First-principles data

Crystal	Space group	System	Theory	Remark	Result	experiment
film of C2/c ZnSiO3 (110) on P-3m1 HfS2 (0001)	-	-	r2SCAN+rVV10	-	work of separation (WoS) 0.40 J/m²; minimum interfacial distance 2.11 angstrom; dipole potential step across the interface 0.17 eV	-
Ba2CeTi3H3O6	P63/mmc	-	r2SCAN meta-GGA	-	E_form -2.5 eV per atom	-
anatase titanium dioxide	I41/amd	N–N complex (N_{O}–N_{O})	HSE06 hybrid DFT	a level of N_O–N_O may be missing	metastable (2+/+) CTL above the VBM 3.44 eV; metastable (2+/+) CTL below the CBM 0.21 eV; metastable (+/0) CTL above the VBM 3.32 eV; metastable (+/0) CTL below the CBM 0.33 eV; metastable (0/−) CTL above the VBM 3.30 eV; metastable (0/−) CTL below the CBM 0.34 eV	-
Rb2BaUTe4	P2/m	-	r2SCAN+rVV10 shifted to the HSE06 gap	-	refractive index in the long-wavelength limit 2.30; ε_inf 5.27; refractive index n (λ = 589 nm) 2.54; Δn(λ → ∞) 0.162; Δn at 589 nm 0.353; direct absorption onset at α = 1 μm⁻¹ 2.30 eV	-
Na4FeO3	Cc	at 300 K	r2SCAN+U	-	phonon frequency at which cumulative κ_lat reaches 50% of the total 55 1/cm; phonon frequency at which cumulative κ_lat reaches 90% of the total 196 1/cm	-
MnPaSe3	Cmcm	-	r2SCAN shifted to the HSE06 gap	-	real part of the refractive index for E ∥ a at 589 nm 2.42; n (E ∥ b, λ = 589 nm) 3.31; n (E ∥ c, λ = 589 nm) 3.73	-
BiSnSbO6	P312	Si on Sb's site	r2SCAN with HSE06 band edges	further charges may be stable	ZPL (e⁻ capture at q = 0) 2.85 eV; d_FC (electron capture, initial charge state 0) 1.28 eV; ⟨ħω⟩ (e⁻ capture, initial q = 0) 58 meV; lower bound to the Huang-Rhys S factor for electron capture at a centre in charge state 0 22.2; classical electron capture barrier ΔE_b (initial charge 0) 0.48 eV; vertical emission energy for radiative electron capture by the 0 state 1.57 eV	-
HfO2	Pbcn	-	HSE06 hybrid DFT	-	calculated minimum vertical gap between the valence and conduction bands 5.94 eV; calculated SOC-corrected band gap 5.91 eV; calculated minimum vertical band gap in the presence of SOC 5.93 eV	HfO2 (monoclinic, P21/c): smallest direct gap 5.61 eV (powder, 300 K, diffuse reflectance); HfO2 (phase not stated): band gap 5.8 eV
BaPt2B2C	I4/mmm	-	HSE06 hybrid DFT	-	calculated VBM–CBM gap 0.0 eV	-
magnesium sulfide	R3m	-	r2SCAN meta-GGA	-	largest linear electro-optic coefficient 1.13 pm/V; largest EO figure of merit n³r 8.36 pm/V; max. EO figure of merit n³r/ε_r (ε_r parallel to the field) 1.28 pm/V	-
Fd-3m NdPt2(100) on Fdd2 Ba3P4(110)	-	-	r2SCAN+rVV10	-	minimum interfacial distance 2.41 angstrom	-
Zr10Ge7	P-31m	-	r2SCAN meta-GGA	-	unscreened plasma frequency 2.44 eV; root mean square (RMS) electron velocity on the Fermi surface 3.14 ×10⁵ m/s; ρ_0λ product 27.8 ×10⁻¹⁶ Ω m²; min. plasma freq. 1.77 eV; largest principal plasma frequency 3.41 eV; ρ_0λ along the best axis 15.6 ×10⁻¹⁶ Ω m²	-
AsSe2	C2	H interstitial, in the growth that favours it most	r2SCAN+rVV10 with HSE06 band edges	-	formation energy at the VBM for charge state +1 0.62 eV; formation energy at the VBM for charge state 0 1.67 eV; formation energy at the VBM for charge state -1 2.15 eV	-
Ti3Pt3GeSi2	Imm2	-	WC	doubtful: it includes the strain energy of another functional's geometry	E_form -0.9 eV per atom	-
C8H6Br2HgN4	P21/c	holes	r2SCAN + SOC	-	peak τ-scaled power factor σS²/τ at 300 K 11 ×10¹⁰ W/(m K² s); peak τ-scaled power factor σS²/τ at 600 K 23 ×10¹⁰ W/(m K² s); peak τ-scaled power factor σS²/τ at 900 K 27 ×10¹⁰ W/(m K² s)	-
La5Ge6	Cmmm	(110) surface, ending in Ge over La, Ge and La	r2SCAN meta-GGA	-	displacement of surface germanium atoms away from the middle of the slab -0.06 angstrom	-
Ti4CON2	P2/m	-	r2SCAN meta-GGA	-	reflectivity at 450 nm 32 %; reflectivity at 550 nm 52 %; reflectivity at 633 nm 67 %; reflectivity at 650 nm 69 %	-
SrPd3O4	Pm-3n	-	r2SCAN meta-GGA	-	bulk modulus B_0 174 GPa	-
PdH	Fm-3m	-	HSE06+D3	-	C33 260 GPa; C44 80.9 GPa; C66 80.9 GPa	-
Al2WN4	R-3	-	r2SCAN+rVV10	-	density 5.38 g/cm3; ΔE vs. competing phases 80 meV per atom; E_coh per atom 6.11 eV per atom	-
K2CdGeSe4	I-4	-	r2SCAN + SOC	-	valence-band spin splitting Δ_v 21 meV; valence-band spin-splitting strength α_v 0.26 eV Å; spin splitting of the conduction band 0.00 meV	-
HfZrMnRu	P4mm	-	r2SCAN meta-GGA	-	electronic density of states at the Fermi level N(E_F) 0.74 per eV per atom	-
Ce3EuErN5	P-1	-	r2SCAN meta-GGA	4f moments left out; the magnetic order is undecided	largest site-resolved magnetic moment 6.51 μB; μ_0M_s 0.62 T; absolute spin polarisation at the Fermi level 78 %; energy change from FM to the most stable non-FM ordering 2 meV per magnetic atom	-
C12H12CoN4O4	C2/c	-	r2SCAN+rVV10	-	hole mass along the b-axis 44 mₑ; hole effective mass at 4 degrees from the direction perpendicular to the bc plane 48 mₑ	-
ordered YFe2Si1.5Ge0.5	Amm2	+2.4% biaxial strain in the (001) plane	GGA-PBEsol	-	lowest optical phonon frequency at Γ (imaginary shown as negative) 121.3 1/cm	-
chalcopyrite ZnSnAs2	I-42d	-1.6% uniaxial strain along [001]	HSE06 hybrid DFT	-	mean strain normal to the load axis 0.525 %	-
BaCuTeF	P4/nmm	electron carriers	HSE06 + SOC	-	thermoelectric power (TEP) at 300 K with doping of 1e+18 per cubic centimetre -378 μV/K; thermoelectric power (TEP) at 300 K with doping of 1e+19 per cubic centimetre -190 μV/K; thermoelectric power (TEP) at 300 K with doping of 1e+20 per cubic centimetre -57 μV/K	-
HfPt2Zn	I4/mmm	-	r2SCAN meta-GGA	-	volume 16 Å^3/atom	-
calcium metagermanate garnet	-	N-on-O substitution, site 16f at 0.14 0.47 0.56, in the growth that favours it most	r2SCAN with HSE06 band edges	further charges may be stable	formation energy at the VBM for charge state 0 2.93 eV; formation energy at the VBM for charge state -1 5.18 eV	-
Rb3KVCl6	R-3c	-	r2SCAN+U+rVV10	-	electric field gradient (EFG) V_zz at rubidium nuclei -3.14 ×10²¹ V/m²; EFG asymmetry parameter η at the Rb site 0.31; Rb quadrupolar coupling constant C_Q (absolute value) 10.1 MHz; max. NQR freq. (Rb) 5.15 MHz; electric field gradient (EFG) V_zz at potassium nuclei -2.64 ×10²¹ V/m²; EFG asymmetry parameter η at the K site 0.00	-
Na3ZrV2Se6	C2/m	-	r2SCAN meta-GGA	-	volume 22 Å^3/atom	-
NbAsP	Cm	-	r2SCAN meta-GGA	-	volume 17 Å^3/atom	-